Formula & Symmetry & System & Theory & Remark & Result & measured \\
\hline
Mg4 Na1 O12 V3 & I-42d, no. 122 & - & r²SCAN & - & static relative permittivity 8.7 & - \\
N6 Zn1 & P21/c, no. 14 & (011)-oriented surface, outermost layer N (out of 3 N), subsurface N, N, 2 N (out of 3 N) and N & r2SCAN+rVV10 & - & surface formation energy 0.23 J m-2 & - \\
K2Te3 & Pnma & - & HSE & - & computed bandgap 1.26 eV & - \\
Ga1 Sb2 Sc5 & I4/mcm, no. 140 & - & r²SCAN & - & net magnetization 0.27 T; degree of spin polarisation at the Fermi energy 18 % & - \\
amorphous Sb21Ge16Se40S23 & - & - & r2SCAN+rVV10 & a learned potential made the glass; its conductivities tend to be high & Cahill minimum lattice thermal conductivity at 300 K 0.28 W/mK; κ_min (Cahill-Pohl, high-T limit) 0.28 W/mK; longitudinal speed of sound 2.33 km s⁻¹; transverse elastic wave velocity 1.26 km s⁻¹ & - \\
Sc2 Te3 & Immm, no. 71 & at 600 K & r2SCAN+rVV10 & - & median speed of the phonons responsible for heat conduction along the hardest heat-flow direction 1.5 km s⁻¹; τ_median of heat carriers along the axis of smallest κ 18 ps & - \\
Ni4Pd5Cu & P4/mmm & - & r²SCAN & - & d_NN(Ni–Pd) 2.59 Å; d_NN(Pd–Cu) 2.63 Å & - \\
Al1 Cd2 Li1 Se4 & I-4, no. 82 & at 2 GPa & r²SCAN & - & computed E_g^dir 2.348 eV & - \\
Al1 In3 N4 & Cm, no. 8 & - & r²SCAN & without LO-TO splitting & top zone-centre optical mode 645 cm-1 & - \\
Ca1 Cu1 La1 S1 Se2 & Cmcm, no. 63 & holes & r2SCAN + SOC & - & peak relaxation-time-normalized power factor at 300 K with S at least 100 μV K⁻¹ in absolute value 10 ×10¹⁰ W/(m K² s) & - \\
O2 Pd1 & R-3m, no. 166 & - & r2SCAN+rVV10 & - & electron affinity of the monolayer 6.15 eV; overall nucleus-to-nucleus thickness of the 2D sheet 1.96 Å; layer strain upon isolation from the bulk 0.0 %; interlayer distance in the bulk crystal 4.88 Å; distance of closest approach between atoms of different layers 2.92 Å & - \\
Bi1 Cu1 O1 Se1 & P4/nmm, no. 129 & electrons & r2SCAN + SOC & The undoped crystal's own electrons and holes change the coefficient by 10 μV/K or more up to 10¹⁸ per cm³ at 300 K, up to 10¹⁹ at 600 K and up to 10²⁰ at 900 K, and the second set's often at heavier doping and lower temperature too. Those values hang on the gap, and on giving electrons and holes the same relaxation time. r2SCAN usually makes a gap too narrow. HSE06 gives these bands a gap of 0.72 eV & maximum power factor divided by relaxation time at 300 K 8.9 ×10¹⁰ W/(m K² s); maximum power factor divided by relaxation time at 600 K 30 ×10¹⁰ W/(m K² s); maximum power factor divided by relaxation time at 900 K 55 ×10¹⁰ W/(m K² s) & - \\
Ga1 P3 Sr3 & Pnma, no. 62 & - & r2SCAN+rVV10 & - & hole mass along the b-axis 0.25 m₀; c-axis hole mass m_h,c 1.5 m₀; hole eff. mass (a direction) 2.3 m₀ & - \\
BaGa3Ge & I4mm & - & r²SCAN & - & Re ε_r at 633 nm wavelength 4.9; imaginary permittivity ε″ at 633 nm 28 & - \\
NaScW2O8 & P-3m1 & - & r²SCAN & - & median energy of optical transitions 8.226 eV & - \\
Mn7Pd9 & I4/mmm & dilute Sc solute & r²SCAN & it replaces Mn; with a chemical potential of -0.88 eV for the replaced atom & ΔH_sol (elemental solute reference) -1.99 eV & - \\
alpha-GeSe & Pnma, no. 62 & +1.5% uniaxial strain along [010] & r2SCAN+rVV10 & - & computed E_g^dir 1.115 eV & unstrained GeSe (orthorhombic layered, Pnma): smallest direct gap 1.21 eV (300 K, photoreflectance) \\
C6 Nb1 Ta3 V2 & P4mm, no. 99 & - & PET-OMat-S (machine-learned potential) & - & arithmetic mean of the Voigt and Reuss shear moduli 176.6 GPa; E_VRH 442.8 GPa; single-crystal elastic constant C11 533.9 GPa; single-crystal elastic constant C12 228.7 GPa; single-crystal elastic constant C13 144.6 GPa; single-crystal elastic constant C33 594.5 GPa & - \\
film of Cr(110) on rutile-structured MgF2(110) & - & - & r2SCAN+rVV10 & this method failed a lab check: a work of adhesion's change between two substrates & work of separation 0.84 J m-2; adhesion work (no more than twice the surface energy of the metal) 0.84 J m-2; Young–Dupré contact angle 137 ° & - \\
P5 Y1 & P21/m, no. 11 & - & r2SCAN shifted to the HSE06 gap & - & computed absorption onset energy minus bandgap 0.68 eV; direct absorption onset at α = 10 μm⁻¹ 2.38 eV; direct contribution to the absorption coefficient at 589 nm 7.5 per μm; photovoltaic efficiency limit of a 0.5 μm film from direct optical transitions 11.9 % & - \\
Ga7 Sn1 Sr2 & P-4m2, no. 115 & - & r²SCAN & - & electronic DOS at the Fermi energy 0.25 per eV per atom & - \\
Ca1 Na1 O9 P3 & P-1, no. 2 & - & r²SCAN & - & elastic constant C45 5.4 GPa; elastic constant C46 7.3 GPa; elastic constant C56 -0.7 GPa & - \\
Ag3Zn2F7 & I4/mmm & - & PET-MAD-S 1.6 (machine-learned potential) & - & minimum optical phonon frequency ω_min at the Γ point (imaginary modes negative) 21.88 cm-1 & - \\
Br5 Cl1 In2 & P1, no. 1 & - & SevenNet-l3i5+D3(BJ) (machine-learned potential) & - & arithmetic mean of the Voigt and Reuss shear moduli 7.08 GPa; E_VRH 18.25 GPa; frequency of the highest optical mode at Γ in the computed cell 228.2 cm-1; alloy formation enthalpy from the C2/m parent compounds InCl3 and InBr3 1.073 meV per atom; ν_VRH 0.290 & - \\
As1 La2 Pd3 & Fmmm, no. 69 & - & r²SCAN & - & La 5d electron count per atom (filled states) 1.9; E_F-referenced center of mass of the occupied La 5d partial DOS -2.54 eV; La 4f electron count per atom (filled states) 0.2; E_F-referenced center of mass of the occupied La 4f partial DOS -1.96 eV; Pd 4d electron count per atom (filled states) 9.3; E_F-referenced center of mass of the occupied Pd 4d partial DOS -2.98 eV & - \\
Co2Pd2Pt & Immm & - & r²SCAN & - & mean Bader charge on cobalt atoms 0.54 e; mean Bader charge on palladium atoms -0.22 e; mean Bader charge on platinum atoms -0.64 e & - \\
Li2YReN4 & C2 & - & r²SCAN & - & mean Li Bader volume 3.5 Å3; mean Y Bader volume 14.5 Å3; mean Re Bader volume 12.6 Å3; mean N Bader volume 19.7 Å3 & - \\
Au1 Co1 O2 & P63/mmc, no. 194 & - & r2SCAN+U & - & m_h (∥ ab) 0.48 m₀; c-axis hole mass m_h,c 3.9 m₀ & - \\
Ag3FeF8 & P1 & - & r²SCAN & - & E above hull 71 meV per atom; cohesive energy of the solid 3.36 eV atom⁻¹; theoretical density 4.48 g cm⁻³ & - \\
Ga2 In1 N2 Sb1 & Cm, no. 8 & - & AM05 & - & average DOS within approximately ±0.2 eV of the Fermi level 0.250 states/eV per atom & - \\
Ag1 Sn1 Y2 & P4/mmm, no. 123 & - & HSE & - & average DOS within approximately ±0.4 eV of the Fermi level 0.621 states/eV per atom; arithmetic mean of the Voigt and Reuss shear moduli 30.35 GPa; E_VRH 79.07 GPa; single-crystal elastic constant C11 106.4 GPa; single-crystal elastic constant C12 37.06 GPa; single-crystal elastic constant C13 56.18 GPa & - \\
S7 Tb5 & C2/m, no. 12 & - & r²SCAN & - & ratio of absorption cross-section to particle volume for a small sphere suspended in water at wavelengths of 400 to 700 nm 2.4 μm²/μm³; ratio of absorption cross-section to particle volume for a small sphere suspended in water at wavelengths of 700 to 1350 nm 11 μm²/μm³ & - \\